DFT results

r2SCAN gives β-Dy a states at Fermi level of 2.20 per eV per atom, an unenhanced Sommerfeld coefficient of 5.18 mJ/(mol K²) and a density of 8.44 g/cm³. Experiment gives Dy (Im-3m) a density of 8.23 g/cm³ (β bcc, 1654 K). Experiment gives Dy (P63/mmc) a Sommerfeld coefficient of 4.5 mJ/(mol K²).

r2SCAN predicts that Ni3Ga4 [Ia-3d] has an energy above hull of 13 meV/atom, a cohesive energy of 4.02 eV/atom, a states at Fermi level of 0.39 per eV per atom, an unenhanced Sommerfeld coefficient of 6.44 mJ/(mol K²) and a density of 8.29 g/cm³.

PBEsol+DMFT predicts that Co₃In₂Ni₃ [Fmmm, no. 69] has an electronic heat capacity coefficient γ of 182.80 mJ/(mol K²).

r²SCAN+rVV10 gives CoTe2 [P63mc] an energy above hull of 35 meV/atom, a cohesive energy of 3.49 eV/atom, a states at Fermi level of 0.44 per eV per atom, an unenhanced Sommerfeld coefficient of 3.15 mJ/(mol K²), a density of 7.56 g/cm³ and a formation energy with spin-orbit coupling of -0.156 eV/atom. Experimentally, CoTe2 (Pnnm) has a Sommerfeld coefficient of 12.45 mJ/(mol K²) (below 7 K, from the heat capacity, on a single crystal) and a formation enthalpy of -19.5 kcal/mol, or -0.282 eV/atom (measured at 603-723 K, corrected to 298 K with estimated heat capacity change, emf cell). Experimentally, CoTe2 (marcasite, Pnnm) has a cohesive energy of 3.1 eV per atom (atomization enthalpy at 298 K, emf cell) and a density of 8 g/cm³ (from X-ray cell).

r2SCAN predicts that double perovskite La₂O₆TiZn has a vibrational entropy (50 K) of 17 J/(mol K), a vibrational entropy (100 K) of 60 J/(mol K), a vibrational entropy (200 K) of 151 J/(mol K), a vibrational entropy (298 K) of 226 J/(mol K), a vibrational entropy (600 K) of 381 J/(mol K) and a vibrational entropy (1000 K) of 504 J/(mol K).

PBEsol+DMFT predicts that Nb2InO6 [C2/m] (at 16 GPa) has an electronic heat capacity coefficient γ of 20.646 mJ/(mol K²).

r²SCAN+rVV10 predicts that Y4SbSe3 [I4/mmm] has an energy above hull of 14 meV/atom, a cohesive energy of 5.41 eV/atom, a states at Fermi level of 0.46 per eV per atom, an unenhanced Sommerfeld coefficient of 8.56 mJ/(mol K²), a density of 5.88 g/cm³ and a formation energy with spin-orbit coupling of -1.873 eV/atom.

r²SCAN+rVV10 gives BiInNSr₂ [P4/mmm, no. 123] an energy above hull of 91 meV/atom, a cohesive energy of 3.53 eV/atom, a states at Fermi level of 0.15 per eV per atom, an unenhanced Sommerfeld coefficient of 1.70 mJ/(mol K²), a density of 6.59 g/cm³ and a formation energy with spin-orbit coupling of -0.750 eV/atom.

r2SCAN predicts that NaGeTeO5 [C2/c] has an energy above hull of 111 meV/atom, a cohesive energy of 4.16 eV/atom, a states at Fermi level of 0.07 per eV per atom, an unenhanced Sommerfeld coefficient of 1.36 mJ/(mol K²), a density of 4.78 g/cm³ and a formation energy with spin-orbit coupling of -1.475 eV/atom.

r²SCAN, harmonic, at constant volume gives Rh₃Sn [P6₃/mmc, no. 194] a harmonic heat capacity at 298 K by r2SCAN of 95.2 J/(mol K).

r2SCAN predicts that OSr [P6₃/mmc, no. 194] has an entropy at 298.15 K of 53.38 J/(mol K). Measurements on OSr (cubic, Fm-3m) find a standard entropy of 55.5 J/(mol K) (298 K).

r2SCAN predicts that Y4RuIr3 [P4/mmm] has an energy above hull of 33 meV/atom, a cohesive energy of 6.25 eV/atom, a states at Fermi level of 0.36 per eV per atom, an unenhanced Sommerfeld coefficient of 6.72 mJ/(mol K²), a density of 10.83 g/cm³ and a formation energy with spin-orbit coupling of -0.714 eV/atom.

r2SCAN predicts that Rh2FeGe [P4/mmm] has an energy above hull of 75 meV/atom, a cohesive energy of 5.19 eV/atom, a states at Fermi level of 0.61 per eV per atom, an unenhanced Sommerfeld coefficient of 5.80 mJ/(mol K²) and a density of 10.24 g/cm³.

r2SCAN gives Mn₂ScSn₂ [I4/mmm, no. 139] an energy above hull of 163 meV/atom, a cohesive energy of 3.55 eV/atom, a states at Fermi level of 0.48 per eV per atom, an unenhanced Sommerfeld coefficient of 5.60 mJ/(mol K²), a density of 6.11 g/cm³ and a formation energy with spin-orbit coupling of -0.151 eV/atom.

PBEsol+DMFT gives Cr4Ru [I4/m] an electronic heat capacity coefficient γ of 18.810 mJ/(mol K²).

r²SCAN, harmonic, at constant volume gives Ti2CuGe4 [Cmcm] a harmonic heat capacity at 298 K by r2SCAN of 162.4 J/(mol K).

r2SCAN gives Fe₆₇Co₁₈B₈P₇ metallic glass (remark: a learned potential made the glass) a vibrational entropy at 300 K of 3.32 k_B per atom and a zero-point energy of 42.7 meV/atom.

r2SCAN gives Ca3IrAl3Si2 [P-62m] an energy above hull of 90 meV/atom, a cohesive energy of 4.33 eV/atom, a states at Fermi level of 0.70 per eV per atom, an unenhanced Sommerfeld coefficient of 14.76 mJ/(mol K²), a density of 4.19 g/cm³ and a formation energy with spin-orbit coupling of -0.611 eV/atom.

r2SCAN gives amorphous Cu66Ni19P15 (remark: a learned potential made the glass) a vibrational entropy at 300 K of 3.96 k_B per atom and a zero-point energy of 33.6 meV/atom.

PET-OMat, harmonic, at constant volume, on a structure that the potential relaxed and DFT didn't gives Gd₂O₅Ta [C2/m, no. 12] a harmonic heat capacity at 298 K by a learned potential of 163.2 J/(mol K).

r2SCAN gives AgGaSn₃ [C2/m, no. 12] an energy above hull of 179 meV/atom, a cohesive energy of 2.92 eV/atom, a states at Fermi level of 0.35 per eV per atom, an unenhanced Sommerfeld coefficient of 4.15 mJ/(mol K²), a density of 6.92 g/cm³ and a formation energy with spin-orbit coupling of 0.177 eV/atom.

r2SCAN gives NbWPt14 [P4/mmm] an energy above hull of 41 meV/atom, a cohesive energy of 6.17 eV/atom, a states at Fermi level of 0.78 per eV per atom, an unenhanced Sommerfeld coefficient of 29.3 mJ/(mol K²), a density of 20.29 g/cm³ and a formation energy with spin-orbit coupling of -0.274 eV/atom.

PBEsol+DMFT predicts that the (0001) facet of Co [P6/mmm, no. 191] (11.2 Å thick layer) has an electronic heat capacity coefficient γ of 20.66 mJ/(mol K²).

r2SCAN predicts that Mn₃Pt₁₂Si [P4/mmm, no. 123] has an energy above hull of 71 meV/atom, a cohesive energy of 5.62 eV/atom, a states at Fermi level of 0.70 per eV per atom, an unenhanced Sommerfeld coefficient of 26.2 mJ/(mol K²), a density of 17.7 g/cm³ and a formation energy with spin-orbit coupling of -0.442 eV/atom.